Computed values

[SevenNet-0 (machine-learned potential)] MnIn (space group P6/mmm): atomic volume = 19.8 Å³ per atom
[PET-OMat-S (machine-learned potential)] Al₃BP₃Sb (space group Pmm2): atomic volume = 20.3 Å³ per atom
[r²SCAN+D4] RhSbTe (space group P2₁3): atomic volume = 22.1 Å³ per atom
[rVV10] RbBO2 (space group R-3c): atomic volume = 16.0 Å³ per atom [experimental value: volume = 16.12 Å³/atom (293 K, diffraction)]
[DFT (r2SCAN)] ramsdellite TiO2 (space group Pnma), +1.2% biaxial strain in the (100) plane: atomic volume = 11.5 Å³ per atom [experimental value: unstrained TiO2 (Pnma): volume = 11.43 Å³/atom (diffraction)]
[SCAN+rVV10] Sr₂SnO₄ (strontium tin oxide) (space group Cmce), at a pressure of 5 GPa: atomic volume = 14.3 Å³ per atom
[DFT (PBEsol)] IrCo4Ni2 (space group R3m), -1% biaxial strain in the (0001) plane: atomic volume = 11.0 Å³ per atom
[r²SCAN+D3(BJ)-ATM] La6IrO12 (space group R-3), +1.6% uniaxial strain along [0001]: atomic volume = 16.0 Å³ per atom
[DFT (r2SCAN)] Cr5B3 (space group I4/mcm): atomic volume = 9.0 Å³ per atom [experimental value: volume = 9.91 Å³/atom (diffraction)]
[DFT (r2SCAN)] Nb₆VPd intermetallic (space group I4/mmm): atomic volume = 17.1 Å³ per atom
[DFT (PBEsol)] WPt₄ intermetallic (space group I4/m), -1.2% equibiaxial strain in (110): atomic volume = 14.8 Å³ per atom
[vdW-DF2] 2H-SiC, uniaxial [0001] strain of -1.5%: atomic volume = 11.0 Å³ per atom [experimental value: unstrained SiC (P63mc): volume = 10.34 Å³/atom (diffraction)]
[DFT (r2SCAN)] TlCoPuS₃ (thallium cobalt plutonium sulfide) (space group P2₁/m): atomic volume = 25.4 Å³ per atom
[SCAN] Y₂PtP (yttrium platinum phosphide) (space group Amm2): atomic volume = 21.4 Å³ per atom
[DFT (r2SCAN)] beta-Zn₂P₂O₇ (space group C2/m): atomic volume = 10.8 Å³ per atom [experimental value: Zn2P2O7 (C2/c): volume = 11.02 Å³/atom (350 K, diffraction)]
[SevenNet-0 (machine-learned potential)] CsSnF₃ (cesium tin fluoride) (space group R3c): atomic volume = 23.9 Å³ per atom [experimental value: CsSnF3 (P21/c): volume = 22.72 Å³/atom (296 K, diffraction)]
[HSE06+D3] GeIBr (space group R-3m): atomic volume = 31.3 Å³ per atom
[DFT (PBEsol)] ordered Cd₀.₁₂₅Hg₀.₈₇₅Te (space group C2/m), at a pressure of 0.5 GPa: atomic volume = 26.9 Å³ per atom
[r²SCAN+D3(BJ)-ATM] C₃H₆N₈ (space group P-1), at a pressure of 4 GPa: atomic volume = 7.4 Å³ per atom [experimental value: C3H6N8 (P-1) at ambient pressure: volume = 8.57 Å³/atom (150 K, diffraction)]
[r²SCAN+SOC] WMoC (space group P-3m1): atomic volume = 12.5 Å³ per atom
[mBEEF] ordered Hf₀.₅Zr₀.₅TaGe (space group I4mm), uniaxial [110] strain of +1%: atomic volume = 18.0 Å³ per atom
[DFT (r2SCAN)] KNa₂TlF₆ (potassium sodium thallium fluoride) (space group R3): atomic volume = 15.8 Å³ per atom
[DFT (r2SCAN)] Ca₂PdPt₃Ge₄ (calcium palladium platinum germanide) (space group P-4m2): atomic volume = 18.8 Å³ per atom
[DFT (r2SCAN)] RbK₂Pb₂F₇ (rubidium potassium lead fluoride) (space group C2/m): atomic volume = 21.0 Å³ per atom